Simulation summary

Formula	Symmetry	System	Functional	Remark	Result	measured
Y2RhSbO7	Imma	-	r2SCAN	-	V_zz at the Rh nucleus -7.29 ×10²¹ V/m²; Rh-site field-gradient asymmetry parameter 0.18; V_zz at the Sb nucleus 11.8 ×10²¹ V/m²; Sb-site field-gradient asymmetry parameter 0.38; absolute value of the nuclear quadrupole coupling constant of antimony 155 MHz; highest nuclear quadrupole resonance frequency of antimony 45.4 MHz	-
palladium(II) diphosphate	C2/c	-	the study of doping limits (r2SCAN, against HSE06's band edges)	-	upper limit of the Fermi level under n-type doping, measured down from the CBM 0.067 eV; p-type Fermi-level pinning energy above the valence-band maximum 0.12 eV	-
SrRh2As2	P4/nmm	-	r2SCAN	-	volume-normalized absorption cross section of a small nanosphere in water (400–700 nm) 27 μm²/μm³; volume-normalized absorption cross section of a small nanosphere in water (700–1350 nm) 6.6 μm²/μm³	-
Ti5MoIn2	I4/mmm	-	r2SCAN	-	mean net atomic charge of Ti from Bader analysis 0.80 e; mean net atomic charge of Mo from Bader analysis -1.95 e; mean net atomic charge of In from Bader analysis -1.01 e	-
amorphous HfSiO4	-	Re on Hf's site, mean over sites	HSE06	this method missed its lab check; a learned potential made the glass	vertical defect level above E_v, charge state -1 to 0 2.37 eV; -1 → 0 charge transition level below the conduction band bottom, atoms fixed in the relaxed structure of charge state -1 3.57 eV	-
YMg3Zn	P21/m	-	r2SCAN	-	L* 84; a* -2; color parameter b* 2; chroma (C*_ab) 3	-
double perovskite Sr2ZnUO6	-	300 K	r2SCAN	-	lattice thermal conductivity along the a axis 2.6 W/(m·K); LTC along the b-axis 2.4 W/(m·K); κ_lat (c axis) 2.7 W/(m·K)	-
La2Co3NiSi4	P-4m2	-	r2SCAN	-	worst-axis ρ_0λ 20.5 ×10⁻¹⁶ Ω m²	-
ScTi2VRu8Ge3As	P4/mmm	-	r2SCAN	-	maximum on-site magnetic moment 1.06 Bohr magnetons; μ_0M_s 0.00 T; Fermi-level spin polarization magnitude 0.00 %; energy of the lowest non-ferromagnetic order relative to the ferromagnetic state -6 meV per magnetic atom	-
P63/mmc Re(10-10) on F-43m AlSb(110)	-	-	r2SCAN+rVV10	-	smallest cross-interface atomic separation 2.62 angstrom; interface dipole 0.51 eV	-
Mg2CdS3	Cc	(010) slab	r2SCAN+rVV10	-	surface ionization energy 6.64 eV	-
hcp Co	P63/mmc	spins up-up-down-down	r2SCAN	-	total magnetic moment per atom 0.00 μB/atom	Co (P63/mmc): saturation moment per atom = 1.72 μB (single crystal, Magnetization curves down to 2.4 K)
MgZn5Se4Te2	P31m	(10-10) slab, t_film = 18.5 Å	HSE06	-	surface ionization energy 6.09 eV	-
2H-copper scandium oxide	-	-	r2SCAN	-	average linear CTE at 1000 K 5.8 10⁻⁶/K; average linear CTE at 1300 K 5.9 10⁻⁶/K	-
Al4PAsSb2	Amm2	-	PBEsol	-	enthalpy of formation -0.26 eV per atom	-
V4CrPt5	P4/mmm	-	r2SCAN	-	Drude plasma energy ħΩ_p 3.85 eV; rms Fermi velocity ⟨v_F²⟩^(1/2) 3.64 ×10⁵ m/s; product of resistivity and mean free path 13.2 ×10⁻¹⁶ Ω m²; lowest Drude plasma frequency 3.08 eV; plasma frequency along the direction where it is highest 4.19 eV; ρλ product along the best axis 11.1 ×10⁻¹⁶ Ω m²	-
low quartz (silicon(IV) oxide)	-	substitutional S on the O site next to H at an interstitial site (S_O–H_i)	HSE06	the host may rearrange around S_O–H_i(+2); shallow levels aren't counted	highest thermodynamically stable charge state 2 e	-
Mg6Bi2N	Fm-3m	-	r2SCAN	-	Mg–N nearest-neighbor distance 2.19 angstrom; Mg–Bi nearest-neighbor distance 3.19 angstrom	-
CuInBi	F-43m	-	r2SCAN	-	interband ε_2 at 3 eV 7.4; interband ε_2 at 5 eV 5.4	-
CrCo2Zn	P4/mmm	-	r2SCAN	-	enthalpy of formation 0.12 eV per atom	-
NbV2Al	Fm-3m	-	r2SCAN	-	energy above the convex hull 0.0 meV atom⁻¹; cohesive energy 5.18 eV per atom; density ρ 5.94 g/cm3	-
CaMnF5	P21/c	-	r2SCAN+U	-	energy separation to the next valence band of the same spin 0.00 eV	-
Ra3Rh2H12	P-3m1	-	HSE06	-	calculated minimum direct band gap 4.26 eV; calculated electronic band gap E_g with SOC included 3.98 eV; calculated spin-orbit-corrected direct band-gap energy 4.13 eV	-
BaPt2GaSn	P4/nmm	-	r2SCAN	-	free-carrier plasma energy without interband screening 3.96 eV; smallest principal value of unscreened ħω_p 2.83 eV; lowest-energy plasmon 11.72 eV; −Re(ε)/Im(ε) at a wavelength of 633 nm 0.51; solar-weighted absorptance of an optically thick sample 38 %; T_vis of a 10 nm film 34 %	-